Computed values

[r²SCAN] MgCd2Zn2O5 (No. 9): theoretical band gap = 0.84 eV
[r²SCAN] WPd6Au (No. 123): unscreened intraband plasma energy = 3.35 eV, lowest bare plasma energy over all polarisations = 1.89 eV, lowest plasmon energy = 21.88 eV, plasmonic quality factor −ε1/ε2 at 633 nm = 0.27, solar absorptance of an opaque sample = 33 %, T_vis of a 10 nm film = 12 %
[r²SCAN] Si(111)–Ta2Si interface, with Ge segregation: γ_int = 1.47 J m-2
[MACE-MPA-0 (machine-learned potential)] zirconium monogermanide (No. 63): minimum optical phonon frequency ω_min at the Γ point (imaginary modes negative) = 106.9 cm^-1
[HSE] YSc3C2S2 (No. 156): theoretical direct gap Eg^dir = 1.20 eV, theoretical band gap including spin-orbit coupling = 0.46 eV
[r²SCAN] Y5Si4 (No. 62), Ca in dilute solid solution (remark: it replaces Y): enthalpy of solution at saturation = 0.02 eV, ΔV = 0.8 Å³ per solute atom
[r2SCAN+U] SrVO3 (No. 140): volume = 11.5 A^3/atom [experimental value: SrVO3 (Pm-3m): volume 11.33 Å³/atom (diffraction)]
[r²SCAN] Bi3(O2)(PO4)3 (C2): Bi 6s electron count per atom (filled states) = 1.9, band center ε_6s − E_VBM of occupied Bi states = -7.80 eV, Bi 6p electron count per atom (filled states) = 1.2, band center ε_6p − E_VBM of occupied Bi states = -4.36 eV, P 3p electron count per atom (filled states) = 1.0, band center ε_3p − E_VBM of occupied P states = -5.01 eV
[r2SCAN+rVV10] RbCdAuS2 (No. 54): compression modulus = 25 GPa
[r2SCAN+rVV10] Pm-3m BaZrO3(100) with a Fm-3m Ir(100) overlayer, fit 2 (remark: this method failed a lab check: work of separation): work of separation W_sep = 1.91 J m-2
[r²SCAN] CaLa2Zn (P4/mmm), +1.6% biaxial strain in the (100) plane, other dimensions held: DOS within ~0.2 eV of EF = 1.084 states/eV per atom, mean Fermi speed = 2.587 10⁵ m/s, ΔE vs. the undeformed cell = 3.069 meV per atom, mean in-plane stress (negative in compression) = 0.849 GPa
[HSE] FrTiI3 (C2/m): largest sphere-integrated Ti moment magnitude = 1.72 μB
[r2SCAN with HSE06 band edges] Ca2Ge3O8 (No. 12), Vac(Ca) center, in the growth that favours it most (remark: further charges may be stable): defect formation energy of the +1 charge state for EF at the valence band edge = 3.50 eV, defect formation energy of the 0 charge state for EF at the valence band edge = 5.50 eV, defect formation energy of the -1 charge state for EF at the valence band edge = 5.79 eV, defect formation energy of the -2 charge state for EF at the valence band edge = 7.86 eV
[r²SCAN] TiPtAl2 (P4/mmm): elastic stiffness coefficient c13 = 122.0 GPa, elastic stiffness coefficient c33 = 221.5 GPa, elastic stiffness coefficient c44 = 106.8 GPa, ν_VRH = 0.288, longitudinal acoustic velocity (polycrystalline average) = 5.725 km/s, transverse wave speed cT in a polycrystalline solid = 3.123 km/s
[r2SCAN+U] SrCo2O4 (No. 11), at 600 K: lattice contribution to the thermal conductivity = 10 W/(m K), lattice contribution to thermal conductivity in the isotopically pure limit = 10 W/(m K), phonon thermal conductivity for a grain size of 100 nm = 7.6 W/(m K), lattice contribution to the thermal diffusivity = 3.0 mm²/s, CV/V = 3.43 MJ/(m³ K), heat-capacity-weighted anharmonic linewidth-to-frequency ratio in percent = 1.5
[r²SCAN] Li2Nb2Se3Te (No. 156): minimum optical phonon frequency ω_min at the Γ point (imaginary modes negative) = 40.77 cm^-1
[PBEsol+DMFT at 600 K with a fixed double counting, paramagnetic] LiMg2VNi2 (I41/amd), double counting: fixed, bands: pbesol, kelvin: 600: paramagnetic DMFT band gap = 0.0 eV, mass renormalisation factor within DMFT = 1.47, Sommerfeld coefficient γ per formula unit from DMFT = 16.8 mJ/(mol K²), max. long-lived local moment mz (DMFT, PM phase) = 0.76 μB, largest single-axis instantaneous local moment from dynamical mean-field theory = 2.13 μB
[HSE06 with spin–orbit coupling] AlAs0.0625P0.9375/Al0.8125Ga0.1875P on AlP0.875Sb0.125(001): conduction band offset Ec(Al0.8125Ga0.1875P) − Ec(AlAs0.0625P0.9375) = 0.077 eV, valence band offset Ev(AlAs0.0625P0.9375) − Ev(Al0.8125Ga0.1875P) = -0.077 eV, theoretical energy gap of AlAs0.0625P0.9375 = 2.060 eV, theoretical energy gap of Al0.8125Ga0.1875P = 2.060 eV
[r²SCAN] c-trizirconium tetranitride(211) surface (No. 220), terminated by a half layer of N, with N and Zr beneath: surface energy averaged over both terminations = 1.96 J m-2, isotropic part of the mean tensile surface stress = -0.2 N/m
[HSE03] CuNiZn2 (No. 123): volume = 12.4 A^3/atom
[r²SCAN] Sc2Ni2In (No. 127): width of the hyperbolic region = 0.00 eV, average interband dielectric loss factor ε″ over the 800–2500 nm band = 44
[HSE] Ti3SnO7 (No. 4): theoretical direct gap Eg^dir = 2.61 eV, theoretical band gap including spin-orbit coupling = 2.44 eV
[r2SCAN+U] LaMoO4 (No. 88): avg. spin mag. moment per Mo (own + induced) = 1 μB
[r²SCAN] Sr3PdIn3Sn2 (No. 189): ε′(633 nm) = -6.7, imaginary relative permittivity (2nk) at 633 nm = 21